crystal; symmetry; system; experiment; functional; remark; result
barium scandium iridium oxide Ba3ScIrO6; R-3c; absolute temperature 300 K; -; r²SCAN; -; "phonon frequency below which 50% of the heat is carried for a grain size of 100 nm 77 cm^-1; phonon frequency below which 90% of the heat is carried for a grain size of 100 nm 257 cm^-1"
chalcopyrite ZnSnAs2; I-42d; -; band gap 0.7 eV (polycrystal, thermal gap from Arrhenius slope of high-temperature conductivity); TASK; -; calculated band gap 0.80 eV
tetragonal Nb5Se4(100) deposited on cubic GeTe(110); -; -; -; r²SCAN+rVV10; -; "smallest cross-interface atomic separation 2.65 Å; interface dipole (ID) -0.22 eV"
interface of In0.1875Ga0.8125As with Al0.625Ga0.375As0.5625P0.4375, pseudomorphic on GaAs(001); -; -; -; HSE06 + SOC; -; "conduction band step from In0.1875Ga0.8125As to Al0.625Ga0.375As0.5625P0.4375 0.258 eV; valence band step from Al0.625Ga0.375As0.5625P0.4375 to In0.1875Ga0.8125As 0.625 eV; calculated band gap Eg of In0.1875Ga0.8125As 1.02 eV; calculated band gap Eg of Al0.625Ga0.375As0.5625P0.4375 1.90 eV"
intermetallic MgAgAu2; I4/mmm; -; -; PBEsol + SOC; -; "plasma frequency along the a axis 8.1 eV; Drude plasma energy ħω_p in the c direction 8.1 eV"
yttrium indium selenide YInSe3; P3m1; -; -; r²SCAN+rVV10 shifted to the HSE06 gap; -; "calculated optical absorption onset relative to Eg 0.16 eV; E_onset (direct absorption, α = 10/μm) 2.97 eV; linear absorption coefficient (direct transitions, 589 nm) 3.0 per μm; η_max of an ideal 0.5 μm thick solar cell (direct transitions only) 26.9 %"
potassium copper selenide KCuSe2; P4/mbm; spin polarization neglected; -; rev-vdW-DF2; -; calculated lowest direct bandgap 0.84 eV
SrMnHfN3; P21/m; -; -; r²SCAN; -; energy separation to the next valence band of the same spin 0.41 eV
Ca3Fe3(AsO4)4; P21/c; -; -; r²SCAN+U; -; "effective mass of electrons along the crystallographic b axis 0.49 m0; effective mass of electrons at an angle of 22° to the normal of the (100) plane 0.51 m0; me* along [10−1] 0.54 m0"
barium orthovanadate (Ba3V2O8); R-3m; -; -; r²SCAN, harmonic; -; "minimum optical phonon frequency at q = 0 (r2SCAN, imaginary given as negative) 41 cm^-1; r2SCAN frequency of the highest-lying Γ phonon before the LO-TO correction 872 cm^-1; lowest cell-doubling phonon frequency (r2SCAN, negative if imaginary) 29 cm^-1; r2SCAN most negative phonon frequency (0 if no imaginary modes) 0 cm^-1; ω_max (r2SCAN) 935 cm^-1; average phonon frequency ⟨ω⟩ calculated with r2SCAN 331 cm^-1"
AgAlP2S6; Fdd2; F on S's site, site 16b at 0.03 0.27 0.66; -; HSE06; -; "E(+/−) - E_VBM 1.42 eV; E_CBM - E(+/−) 1.74 eV"
CrAs2; Pnnm; -; -; PET-OMat-S (machine-learned potential); not the ground state; wavenumber of the lowest-lying optical phonon at the Brillouin zone centre (negative if imaginary) 87.42 cm^-1
Sn3SbAs2; Fmm2; -; -; r²SCAN+rVV10; -; bulk modulus B0 56 GPa
scandium tin molybdenum oxide ScSnMoO6; P42nm; -; -; r²SCAN+U; -; "high-frequency edge of the phonon DOS 794 cm^-1; mean phonon frequency 379 cm^-1; θD (from mean phonon frequency) 727 K; max. phononic bandgap width 12 cm^-1; zero-point energy (ZPE) 70.5 meV per atom; specific heat at constant volume at 298 K 0.471 kJ/(kg K)"
radium tantalum oxide RaTa2O6; Pbam; -; -; r²SCAN; -; "E above hull 0.0 meV per atom; cohesion energy 7.07 eV atom⁻¹; crystal density 8.88 g/cm3; energy of formation including the spin-orbit interaction -3.239 eV atom⁻¹"
lithium thallium iron chloride LiTlFeCl5; C2/c; -; -; r²SCAN+U+rVV10 shifted to the HSE06 gap; -; "calculated optical absorption onset relative to Eg 0.03 eV; E_onset (direct absorption, α = 10/μm) 2.91 eV; linear absorption coefficient (direct transitions, 589 nm) 0.00 per μm; η_max of an ideal 0.5 μm thick solar cell (direct transitions only) 8.3 %"
AgIn2AsTe2; I-4m2; conduction electrons; -; HSE06 + SOC; -; "S at carrier concentration 1e+18 cm⁻³ and T = 900 K -191 μV/K; S at carrier concentration 1e+19 cm⁻³ and T = 900 K -130 μV/K"
rubidium protactinium uranium oxide Rb2Pa3UO12; R-3m; -; -; r²SCAN; -; "saturation magnetization 0.024 T; spin polarization at EF -47 %"
hexagonal tungsten disilicide; -; Ge-on-Si substitution, under the most favorable growth conditions for the defect; -; r²SCAN with HSE06 band edges; -; formation energy E_f of the defect with charge 0 for a Fermi level at the top of the valence band 0.74 eV
C8H8N2Se2; C2/c; under 3 GPa; -; rVV10; -; V/N 9.9 Å³/atom
ordered Rb0.5Li0.5NdSe2; Cmcm; -; -; r²SCAN+rVV10 shifted to the HSE06 gap; 4f levels left out; "calculated optical absorption onset relative to Eg 0.45 eV; E_onset (direct absorption, α = 10/μm) 3.08 eV; linear absorption coefficient (direct transitions, 589 nm) 0.00 per μm; η_max of an ideal 0.5 μm thick solar cell (direct transitions only) 9.0 %"
CaSn2Ru(SO4)6; R3; -; -; r²SCANh; -; "calculated lowest direct bandgap 1.63 eV; calculated energy gap including spin-orbit interaction 1.50 eV; crystal density 3.19 g/cm3; energy relative to the most stable decomposition products 23 meV per atom"
C7H19Cl2N3OPtS; Cc; -; -; r²SCAN+rVV10; -; conduction-band effective mass 4.20 m0
strontium lanthanum tantalum oxide Sr2LaTaO6; P21/c; -; -; r²SCAN; -; bulk modulus B0 134 GPa